## LiF [Fm-3m]
PET-OMAD-S (machine-learned potential) results
average linear CTE at 300 K: 33.14 ppm/K
Grüneisen parameter at 300 K: 1.875
heat capacity at constant pressure (300 K): 42.92 J/(mol K)
absolute entropy at 298.15 K: 35.58 J/(mol K)
expt.: linear thermal expansion coefficient = 37 10⁻⁶/K (273 to 373 K), Grüneisen parameter = 1.6 (low-temperature limit), heat capacity = 10.04 cal/(mol K) (298 K), standard entropy = 35.9 J/(mol K) (cubic, 298 K)

## STeTlY [C2/m]
PET-OMAD-S (machine-learned potential) results
average linear CTE at 300 K: 15.97 ppm/K
Grüneisen parameter at 300 K: 1.339
heat capacity at constant pressure (300 K): 98.20 J/(mol K)
absolute entropy at 298.15 K: 178.76 J/(mol K)

## YCuOTe [P4/nmm]
r²SCAN results
average linear CTE at 300 K: 15.48 ppm/K
Grüneisen parameter at 300 K: 1.851
heat capacity at constant pressure (300 K): 92.68 J/(mol K)
absolute entropy at 298.15 K: 137.20 J/(mol K)

## OPd₄S₃ [I4̄2m]
GGA-PBEsol results
average linear CTE at 300 K: 3.709 ppm/K
Grüneisen parameter at 300 K: 0.572
heat capacity at constant pressure (300 K): 173.12 J/(mol K)
absolute entropy at 298.15 K: 215.20 J/(mol K)

## CrNb [Pm3̄m]
LDA results
average linear CTE at 300 K: 6.523 ppm/K
Grüneisen parameter at 300 K: 1.702
heat capacity at constant pressure (300 K): 47.28 J/(mol K)
absolute entropy at 298.15 K: 55.08 J/(mol K)

## CrV [Pm3̄m]
GGA-PBEsol results
average linear CTE at 300 K: 6.862 ppm/K
Grüneisen parameter at 300 K: 1.569
heat capacity at constant pressure (300 K): 45.82 J/(mol K)
absolute entropy at 298.15 K: 46.76 J/(mol K)

## K4Li4Se3S [I4mm]
PET-OMAD-S (machine-learned potential) results
average linear CTE at 300 K: 27.99 ppm/K
Grüneisen parameter at 300 K: 1.280
heat capacity at constant pressure (300 K): 285.6 J/(mol K)
absolute entropy at 298.15 K: 400.4 J/(mol K)

## chalcopyrite CdSiAs2 [I-42d]
r²SCAN results
average linear CTE at 300 K: 5.397 ppm/K
Grüneisen parameter at 300 K: 0.706
heat capacity at constant pressure (300 K): 91.12 J/(mol K)
absolute entropy at 298.15 K: 132.56 J/(mol K)
expt.: standard entropy = 150.8 J/(mol K)

## CsCl-type AgY
GGA-PBEsol results
average linear CTE at 300 K: 12.89 ppm/K
Grüneisen parameter at 300 K: 1.641
heat capacity at constant pressure (300 K): 50.84 J/(mol K)
absolute entropy at 298.15 K: 94.10 J/(mol K)

## MgO (magnesium oxide)
GGA-PBEsol results
average linear CTE at 300 K: 10.73 ppm/K
Grüneisen parameter at 300 K: 1.569
heat capacity at constant pressure (300 K): 37.70 J/(mol K)
absolute entropy at 298.15 K: 27.48 J/(mol K)
expt.: linear thermal expansion coefficient = 14 10⁻⁶/K (ceramic, mean), Grüneisen parameter = 1.6 (polycrystal, 99.95% dense, 307.75 K, from volume expansion), heat capacity = 37.15 J/(mol K) (single crystal, 298 K, macrocrystal), standard entropy = 6.4 cal/(mol K) (298 K, low-temperature heat capacity)

## CsCl-type LuHg [Pm-3m]
PET-OMAD-S (machine-learned potential) results
average linear CTE at 300 K: 17.15 ppm/K
Grüneisen parameter at 300 K: 2.189
heat capacity at constant pressure (300 K): 51.04 J/(mol K)
absolute entropy at 298.15 K: 107.60 J/(mol K)

## Ag₃CuMg₄Sb₄ [P4̄3m]
GGA-PBEsol results
average linear CTE at 300 K: 16.11 ppm/K
Grüneisen parameter at 300 K: 1.821
heat capacity at constant pressure (300 K): 295.8 J/(mol K)
absolute entropy at 298.15 K: 456.4 J/(mol K)

## Mo3AsP2 [R32]
GGA-PBEsol results
average linear CTE at 300 K: 5.577 ppm/K
Grüneisen parameter at 300 K: 1.490
heat capacity at constant pressure (300 K): 132.48 J/(mol K)
absolute entropy at 298.15 K: 136.50 J/(mol K)

## CsCl-type iron monosilicide (FeSi), 6 GPa
PET-OMAD-S (machine-learned potential) results
average linear CTE at 300 K: 8.872 ppm/K
Grüneisen parameter at 300 K: 2.071
heat capacity at constant pressure (300 K): 42.22 J/(mol K)
absolute entropy at 298.15 K: 37.48 J/(mol K)
expt.: FeSi (P213) at ambient pressure: linear thermal expansion coefficient = 12.7 10⁻⁶/K (293 to 1343 K), heat capacity = 11.6 cal/(mol K) (293 K), standard entropy = 44.7 J/(mol K) (298 K)

## BiPt₄Sb₃Sc₄ [P4̄3m]
GGA-PBEsol results
average linear CTE at 300 K: 8.813 ppm/K
Grüneisen parameter at 300 K: 1.745
heat capacity at constant pressure (300 K): 287.9 J/(mol K)
absolute entropy at 298.15 K: 424.1 J/(mol K)

## Mg2CuAgSb2 [P-4m2]
r²SCAN results
average linear CTE at 300 K: 16.43 ppm/K
Grüneisen parameter at 300 K: 1.866
heat capacity at constant pressure (300 K): 147.54 J/(mol K)
absolute entropy at 298.15 K: 220.56 J/(mol K)